Simulation summary

r²SCAN and r²SCAN+rVV10 run on dicesium cadmium tetrabromide (P21/c) (remark: has imaginary modes) finished: highest polar LO phonon frequency = 207 1/cm
PBEsol run on ordered Sn0.25Ge0.75Te (Pmmm) finished: G_H = 39.52 GPa, Young's modulus E in the Hill approximation = 95.00 GPa, isotropic Poisson ratio (VRH) = 0.202, polycrystalline P-wave velocity = 4.028 km/s, transverse sound velocity v_t of the polycrystalline aggregate = 2.462 km/s, Debye temperature from elastic constants = 269.9 K [experiment: Sn0.25Ge0.75Te (alloy, R3m): longitudinal speed of sound 3 km/s (resonant ultrasound spectroscopy), transverse speed of sound 1.6 km/s (resonant ultrasound spectroscopy); Sn0.25Ge0.75Te (alloy, R3m): shear modulus 16.5 GPa (resonant ultrasound spectroscopy at room temperature), Young's modulus 42.9 GPa (resonant ultrasound spectroscopy at room temperature), Poisson's ratio 0.29 (resonant ultrasound spectroscopy at room temperature)]
r²SCANh run on nickel orthovanadate (Cmce) finished: shear modulus of a randomly oriented polycrystal = 74.0 GPa, orientation-averaged Young's modulus = 190 GPa, orientation-averaged Poisson's ratio = 0.286, C11 = 236 GPa, C12 = 98.4 GPa, C13 = 95.9 GPa
r2SCAN run on CsRb2SiF7 (P4/mbm), neutral Rb vacancy, Rb-rich finished: formation energy before geometry optimization = 6.23 eV
r2SCAN run on Cu6La3Ba3O14 (Fmm2) finished: electron occupation of the 5p subshell per barium atom = 5.9, barium 5p band centre (filled states only, Fermi level at zero) = -11.37 eV, electron occupation of the 5d subshell per lanthanum atom = 1.2, lanthanum 5d band centre (filled states only, Fermi level at zero) = -3.57 eV, electron occupation of the 4f subshell per lanthanum atom = 0.2, lanthanum 4f band centre (filled states only, Fermi level at zero) = -2.42 eV
r2SCAN run on LiGe2N3 (Cmc21), temperature: 300 K finished: frequency below which phonons contribute 50% of κ_L in 100 nm grains = 133 1/cm, frequency below which phonons contribute 90% of κ_L in 100 nm grains = 273 1/cm
r2SCAN run on NiFe2 (P-3m1) finished: volume magnetization μ_0M = 2.14 T, spin polarization P at the Fermi energy = -72 %
r2SCAN run on NiPdZn2 (P4/mmm) finished: electronic density of states at the Fermi level N(E_F) = 0.27 per eV per atom
HSE06 run on RbMgCrF6 (P312), (11-20) surface, 7.8 Å film finished: largest single-site spin moment (m_max) = 2.584 μB
r2SCAN run on Ga2Ir4NiFe (P4/mmm) finished: EFG V_zz (Fe) = 0.19 ×10²¹ V/m², asymmetry parameter of the electric field gradient at Fe = 0.00, EFG V_zz (Ni) = -3.92 ×10²¹ V/m², asymmetry parameter of the electric field gradient at Ni = 0.00, unsigned quadrupole coupling constant (QCC) of Ni = 15.3 MHz, frequency of the uppermost Ni NQR line = 7.67 MHz
r²SCAN with hybrid band edges run on a-Zr0.9Si0.1O2/GaN (remark: a learned potential made the glass; this method failed a lab check: barrier for electrons) finished: electron tunneling barrier = 1.383 eV
r2SCAN run on Zn4Ag5Ca2 (Fmmm) finished: electronic density of states at the Fermi level N(E_F) = 0.40 per eV per atom
r²SCAN+rVV10 run on AlBa2LiS4 (P21/m) finished: second-order elastic constant C44 = 26.0 GPa, second-order elastic constant C55 = 36.5 GPa, second-order elastic constant C66 = 12.7 GPa, second-order elastic constant C15 = -10.7 GPa, second-order elastic constant C25 = 1.9 GPa, second-order elastic constant C35 = 6.2 GPa
r2SCAN run on ZrCaN2 (P4/nmm) finished: theoretical lowest direct bandgap = 1.936 eV
HSE06 run on C22H24CuN4O4 (P-1), (111) surface, H termination above a half layer of H, a half layer of H and NH, from the bulk band edges finished: surface ionization potential (IP) = 5.53 eV
r2SCAN run on ScCaS2F (P4/nmm), temperature: 300 K finished: 3rd-order/2nd-order force ratio in percent for thermal displacements with classical statistics = 19, % of heat-carrying phonon scattering from 4ph processes = 10, percentage of lattice thermal conductivity from wave-like tunnelling = 4